Computed values

compound; space group; method; result; observed
intermetallic V3Co5; Cmmm; r2SCAN meta-GGA; "modulus of elasticity in shear 91.5 GPa; Young's modulus 240 GPa; Poisson's ratio 0.31; crystallographic density Dx 8.10 g/cm^3; bulk modulus −V(∂P/∂V) 210 GPa; AU 0.73"; -
C40 titanium disilicide; P6222; r2SCAN meta-GGA; "modulus of elasticity in shear 127 GPa; Young's modulus 298 GPa; Poisson's ratio 0.17; crystallographic density Dx 4.12 g/cm^3; bulk modulus −V(∂P/∂V) 151 GPa; AU 0.29"; "TiSi2 (Fddd): shear modulus 115 GPa, Young's modulus 258.9 GPa (293 K), Poisson's ratio 0.24, bulk modulus 148.9 GPa (single crystal, Hill average of Nakamura's measured elastic constants); TiSi2 (orthorhombic, Fddd): density 4150 kg/m³, or 4.15 g/cm³"
calcium nickel arsenide CaNi4As2; P42/mnm; r2SCAN meta-GGA; "modulus of elasticity in shear 65.6 GPa; Young's modulus 171 GPa; Poisson's ratio 0.30; crystallographic density Dx 7.22 g/cm^3; bulk modulus −V(∂P/∂V) 141 GPa; AU 0.29"; -
LaPt3Ge; Cmcm; r2SCAN meta-GGA; "modulus of elasticity in shear 34.9 GPa; Young's modulus 97.3 GPa; Poisson's ratio 0.40; crystallographic density Dx 13.7 g/cm^3; bulk modulus −V(∂P/∂V) 156 GPa; AU 0.67"; -
Hf2TiNiIr2Al3; Amm2; r2SCAN meta-GGA; "modulus of elasticity in shear 91.2 GPa; Young's modulus 234 GPa; Poisson's ratio 0.28; crystallographic density Dx 10.8 g/cm^3; bulk modulus −V(∂P/∂V) 178 GPa; AU 0.26"; -
tantalum platinum gold boride TaPt27Au17B6; P3m1; DFT-LDA; "modulus of elasticity in shear 52 GPa; Young's modulus 145 GPa"; -
strontium silver copper oxide Sr15AgCu8O24; C2; r2SCAN+U; "modulus of elasticity in shear 56 GPa; Young's modulus 144 GPa"; -
calcium ruthenium gallium carbide CaRu2GaC; Cmcm; r2SCAN meta-GGA; "modulus of elasticity in shear 50.1 GPa; Young's modulus 135 GPa; Poisson's ratio 0.35; crystallographic density Dx 6.81 g/cm^3; bulk modulus −V(∂P/∂V) 145 GPa; AU 0.26"; -
Ti3CAs; Cmcm; r2SCAN meta-GGA; "modulus of elasticity in shear 112 GPa; Young's modulus 277 GPa"; -
hafnium iridium aluminum silicide Hf3IrAl3Si2; P-62m; r2SCAN meta-GGA; "modulus of elasticity in shear 66.4 GPa; Young's modulus 173 GPa; Poisson's ratio 0.31; crystallographic density Dx 9.69 g/cm^3; bulk modulus −V(∂P/∂V) 147 GPa; AU 0.69"; -
barium bismuth indium selenide Ba2BiInSe5; Cmc21; r2SCAN+rVV10; "modulus of elasticity in shear 21 GPa; Young's modulus 54 GPa"; -
intermetallic Co4Ni; I4/m; r2SCAN meta-GGA; "modulus of elasticity in shear 85.1 GPa; Young's modulus 225 GPa; Poisson's ratio 0.32; crystallographic density Dx 9.14 g/cm^3; bulk modulus −V(∂P/∂V) 214 GPa; AU 3.2"; -
Li2TiSiO5; P4/nmm; r2SCAN meta-GGA; "modulus of elasticity in shear 68.6 GPa; Young's modulus 171 GPa; Poisson's ratio 0.25; crystallographic density Dx 3.11 g/cm^3; bulk modulus −V(∂P/∂V) 106 GPa; AU 0.83"; -
magnesium cobalt manganese sulfide Mg2Co3MnS8; R-3m; r2SCAN meta-GGA; "modulus of elasticity in shear 33.9 GPa; Young's modulus 90.6 GPa; Poisson's ratio 0.34; crystallographic density Dx 3.69 g/cm^3; bulk modulus −V(∂P/∂V) 93.3 GPa; AU 1.6"; -
cobalt phosphide Co12P7; P-6; r2SCAN meta-GGA; "modulus of elasticity in shear 91.9 GPa; Young's modulus 241 GPa; Poisson's ratio 0.31; crystallographic density Dx 7.64 g/cm^3; bulk modulus −V(∂P/∂V) 214 GPa; AU 0.01"; -
sodalite-type Ca4Al6O12S; I-43m; r2SCAN meta-GGA; "modulus of elasticity in shear 31.5 GPa; Young's modulus 85.1 GPa; Poisson's ratio 0.35; crystallographic density Dx 2.47 g/cm^3; bulk modulus −V(∂P/∂V) 95.3 GPa; AU 0.33"; -